[r2SCAN+rVV10] C18H20N8NiO2 in P-1: mean electron effective mass = 4.90 m_e
[r2SCAN+rVV10] C₁₆H₁₅N₃OS in P1̄: mean electron effective mass = 3.10 m_e
[HSE] K2CdThTe3S in Pm: mean electron effective mass = 0.55 m_e
[AK13] Sr2CaI6 in P-62m: mean electron effective mass = 1.00 m_e
[r2SCAN+rVV10] CaSc₂Se₄ in Fd3̄m: mean electron effective mass = 0.70 m_e
[r²SCAN] 2H-strontium nickelate, +3% uniaxial strain along [1-100], other dimensions held (remark: doubtful): mean electron effective mass = 1.49 m_e
[r2SCAN+rVV10] Tl2IrI2Br4 in C2/m: mean electron effective mass = 1.60 m_e
[r2SCAN+U+rVV10] TlCrH2Cl8 in P-1: mean electron effective mass = 0.95 m_e
[r2SCAN+U+rVV10] CoW₂Cl₁₀ in Cc: mean electron effective mass = 3.00 m_e
[HSE] ZnTe (zinc telluride) in P6₄22, at 2 GPa (remark: doubtful): mean electron effective mass = 0.10 m_e; vs measured: ZnTe (F-43m) at ambient pressure: electron mass 0.13 m_e
[r2SCAN+rVV10] K₁₀O₃Br₄ in I4/mmm: mean electron effective mass = 0.43 m_e
[r²SCAN] ReTeS in F4̄3m: mean electron effective mass = 0.40 m_e
[r²SCAN] AlGaV2O8 in P-1: mean electron effective mass = 2.62 m_e
[r2SCAN+rVV10] Rb₃La₂YSe₆ in C2/m: mean electron effective mass = 0.62 m_e
[r2SCAN+U] MgCo₂Mn₂O₈ in Imm2: mean electron effective mass = 2.10 m_e
[r²SCAN] SrZrN₂ in I4₁/amd: mean electron effective mass = 0.14 m_e
[optB86b-vdW] AtBr₂Cl in Cmc2₁: mean electron effective mass = 0.83 m_e
[r²SCAN] RbAgPtF₆ in P312: mean electron effective mass = 10.00 m_e
[r²SCAN] AlAsO4 in Cmmm: mean electron effective mass = 0.33 m_e
[r²SCAN] NbO(PO₄) (niobyl phosphate) in Pnma: mean electron effective mass = 4.00 m_e
[r2SCAN+rVV10] SrMgSnSe4 in Fdd2: mean electron effective mass = 1.80 m_e
[r2SCAN+rVV10] CdSnBr₆ in R3̄: mean electron effective mass = 0.33 m_e
[r2SCAN+rVV10] RaPb₂O₂Te in P2₁/m: mean electron effective mass = 0.53 m_e
[r²SCAN] AgV3O8 in P-3m1: mean electron effective mass = 1.50 m_e